Task: estimate the DFT-HSE06 result for CoRh2Pt (space group I-4m2) (on the lattice of RuRh2Pt).
Answer: calculated band gap 0.00 eV

Q: What does DFT-HSE06 give for TmHBrCl (space group P6₃mc) (remark: 4f levels left out)?
A: The calculated band gap is 5.07 eV.

Task: estimate the DFT-HSE06 result for SrSi2-type BaSi₂ (+2.4% biaxial strain parallel to (001)).
Answer: calculated band gap 0.31 eV
As measured, unstrained BaSi2 (orthorhombic BaSi2 type, Pnma) has a band gap of 1.3 eV (300 K, indirect).

Q: What does DFT-HSE06 give for LiPbVO5 (space group C2/c)?
A: The calculated band gap is 2.89 eV.

Q: What does DFT-HSE06 give for VO₂ (space group P4/ncc)?
A: The calculated band gap is 2.47 eV.
In experiments on VO2 (monoclinic, P21/c), the band gap is 0.7 eV (low-temperature semiconducting phase).

Q: What does DFT-HSE06 give for In3P2Sb (space group Cm)?
A: The calculated band gap is 0.25 eV.

Q: What does r2SCAN0 give for Rb₂Ge₄O₉ (space group P6₃/m)?
A: The calculated band gap is 6.13 eV.

Task: estimate the BLYP result for BaCdCu (space group P-6m2).
Answer: calculated band gap 0.00 eV

Q: What does DFT-HSE06 give for SrMg2MnH8 (space group P-3m1)?
A: The calculated band gap is 2.46 eV.

Q: What does OFR2 give for Ag₂CuNTe₄ (space group I4̄)?
A: The calculated band gap is 0.00 eV.

Task: estimate the TASK result for MgBe₃Ge₄P₈ (space group C2) (-0.75% biaxial strain parallel to (001)).
Answer: calculated band gap 1.48 eV

Q: What does DFT-HSE06 give for CuNb₄S₈ (space group P6₃/mmc)?
A: The calculated band gap is 0.00 eV.

Task: estimate the GW (G0W0 from r2SCAN) result for MgCr₂O₄ (space group Fd3̄m).
Answer: calculated band gap 4.24 eV
Measurements on MgCr2O4 (Fd-3m) find a band gap of 2.98 eV (nanostructure).

Task: estimate the r2SCAN+D4 result for Ga₂Se₅ (space group C2/m).
Answer: calculated band gap 1.48 eV

Q: What does DFT-HSE06 give for a randomly substituted solid solution of AlₓGa₁₋ₓN (x = 0.633) (space group P6₃mc)?
A: The calculated band gap is 4.60 eV.

Task: estimate the r2SCAN+rVV10 result for Fr₂TlScCl₆ (space group Fm3̄m).
Answer: calculated band gap 3.68 eV

Q: What does DFT-HSE06 give for RbHS₂O₇ (space group P2₁/c)?
A: The calculated band gap is 7.48 eV.

Q: What does DFT-HSE06 give for Pb(NH₃)₂Br₂ (space group C2/m)?
A: The calculated band gap is 4.01 eV.

Task: estimate the DFT-r2SCAN result for BaSrLaTaO₆ (space group Cm).
Answer: calculated band gap 4.21 eV

Task: estimate the DFT-HSE06 result for NaLi4AuO4 (space group C2/m).
Answer: calculated band gap 3.42 eV

Task: estimate the DFT-r2SCAN result for Sr₃Pd₈Pt (space group R3̄m).
Answer: calculated band gap 0.00 eV

Task: estimate the DFT-PBEsol result for ordered ZrSSe₀.₅Te₀.₅ (space group P3m1).
Answer: calculated band gap 0.00 eV

Q: What does vdW-DF3-opt1 give for Rb3Cd2Cl7 (space group I4/mmm)?
A: The calculated band gap is 2.33 eV.

Q: What does DFT-HSE06 give for Ca₄Ta₆O₁₉ (space group I23)?
A: The calculated band gap is 4.33 eV.